First-principles data

At the r2SCAN level, Ti4Cr2In3C3 (C2/c, monoclinic) shows a Ti 3d orbital occupancy per atom of 2.8, a DOS-weighted average of E − EF over occupied Ti 3d states of -2.47 eV, a Cr 3d orbital occupancy per atom of 5.0, a DOS-weighted average of E − EF over occupied Cr 3d states of -2.35 eV, an In 5s orbital occupancy per atom of 1.1 and a DOS-weighted average of E − EF over occupied In 5s states of -5.77 eV.

According to HSE06, a selenium atom occupying a boron lattice site (SeB) (6-fold site) in Ru2B3 (P63/mmc, hexagonal) (1-in-24 replacement) has a ΔE_sub of 4.1 eV.

According to PBEsol, GaAlTe2Se (Cm) has a mean atomic volume of 29 Å^3/atom.

At the r2SCAN level, Ni2AgIn2 (P4/mbm, tetragonal) shows an In 5p orbital occupancy per atom of 2.4 and a DOS-weighted average of E − EF over occupied In 5p states of -3.59 eV.

At the HSE06 level, hcp yttrium trihydride (P63cm, hexagonal) shows a calculated electronic band gap of 0.4 eV. Measurements on YH3 (P63cm) find an optical gap of 2.66 eV (at room temperature, by optical transmission, on an epitaxial film).

According to r2SCAN, Sr2Pd4In3Ge (P-4m2, tetragonal) has an avg. Bader charge (Sr) of 1.43 e, an avg. Bader charge (Pd) of -0.88 e, an avg. Bader charge (In) of 0.28 e and an avg. Bader charge (Ge) of -0.18 e.

According to HSE06, GeBr3Cl (Pmn21, orthorhombic) has a calculated Eg^dir of 4.42 eV and a calculated fundamental gap including spin–orbit effects of 4.33 eV.

At the r2SCAN level, Pd5AgAs (P4/mmm, tetragonal) shows a mean atomic volume of 16 Å^3/atom.